Simulation summary

NbNi₂Si₂ in I4/mmm
functional: DFT-r2SCAN
formation energy: -0.60 eV per atom

wulfenite (PbMoO₄) in I4₁/a
functional: DFT-r2SCAN
hole mass in the heaviest direction: 3.64 mₑ
holes' distance to the next band at their edge: 0.61 eV
electrons' least distance to the next band, among the states near their edge: 0.44 eV
holes' least distance to the next band, among the states near their edge: 0.20 eV

hcp Sc in P6₃/mmc
functional: DFT-PBE
density of states within about 0.2 eV of the Fermi level: 2.024 states/eV per atom
mean Fermi velocity: 2.244 10⁵ m/s

Au2CoSn in Fm-3m
functional: MACE-MPA-0 (machine-learned potential)
lowest optical phonon at the zone centre (negative if imaginary): 75.01 cm⁻¹

BeCdZnTe3 in P3m1
functional: DFT-PBEsol
formation energy: -0.32 eV per atom

K₂MnSbCl in P4/nmm
functional: DFT-HSE06
theoretical least direct gap: 1.62 eV
theoretical band gap with spin-orbit coupling: 1.53 eV

alpha-SnO in P4/nmm, sheet, 1 layer
functional: PBE+D3(BJ)
cleavage energy: 0.55 J/m²

Li₂RhAl in F4̄3m
functional: vdW-DF-cx
density of states within about 0.2 eV of the Fermi level: 0.335 states/eV per atom
mean Fermi velocity: 7.752 10⁵ m/s

CsRuO3 in P63/mmc
functional: DFT-r2SCAN
net magnetic moment: 0.60 μB per atom

Li₃MgTaO₅ in Cm
functional: DFT-r2SCAN
formation energy: -2.75 eV per atom

Lu₂HgS₄ in Fd3̄m
functional: DFT-PBEsol
shear modulus (Hill average): 23.23 GPa
Young's modulus (Hill average): 62.98 GPa
elastic constant C11: 92.39 GPa
elastic constant C12: 62.59 GPa
elastic constant C44: 31.29 GPa

4H-Ge in P6₃/mmc
functional: DFT-PBEsol
volume: 22.8 Å³ per atom
expt.: Ge (Fd-3m): volume 22.64 Å³/atom (298 K, diffraction)

HgTe in F4̄3m
functional: PET-OMAD-S (machine-learned potential)
volume: 34.7 Å³ per atom
expt.: volume 33.85 Å³/atom (diffraction)

InGaSe₂ in R3m, free-standing 2D crystal, 4-layer-thick film
functional: SevenNet-0+D3(BJ) (machine-learned potential)
cleavage energy: 0.30 J/m²

BiCl3 in Cmc21
functional: r2SCAN+D4
volume: 26.6 Å³ per atom
expt.: BiCl3 (Pna21): volume 27.58 Å³/atom (diffraction)

cubic BAs, 3 GPa
functional: GW (G₀W₀@PBE)
theoretical band gap: 1.76 eV
expt.: BAs (zincblende, F-43m) at ambient pressure: band gap 1.82 eV

PbTiF6 in R-3
functional: DFT-r2SCAN
density: 5.91 g/cm³
energy above competing phases: -27 meV/atom
cohesive energy: 4.88 eV/atom

CsCl-type CsBr, 4 GPa
functional: DFT-PBEsol
bulk modulus: 35 GPa
expt.: CsBr (Pm-3m) at ambient pressure: bulk modulus 15.6 GPa (adiabatic)

cubic BaZrO₃ in Pm3̄m
functional: r2SCAN+rVV10
mean electron effective mass: 0.55 electron masses

Cr₄FeGaSi₂ in I4/mcm
functional: DFT-PBEsol
density: 6.92 g/cm³
states at Fermi level: 0.80 per eV per atom

SrCaS2 in R-3m
functional: DFT (LDA)
lowest optical phonon at the zone centre (negative if imaginary): 137.3 cm⁻¹
mean electronic relative permittivity: 5.217
long-wavelength refractive index (mean over directions): 2.284
birefringence (extraordinary less ordinary index): 0.005

BiSbS₃ in Cm
functional: DFT (LDA)
theoretical band gap: 0.45 eV

FeIn₃O₆ in P6̄m2
functional: r2SCAN+U
net magnetic moment: 0.00 μB per atom

Mn8Al3B6 in Cmmm, no spin
functional: DFT-r2SCAN
density: 6.26 g/cm³
cohesive energy: 4.50 eV/atom
states at Fermi level: 1.108 per eV per atom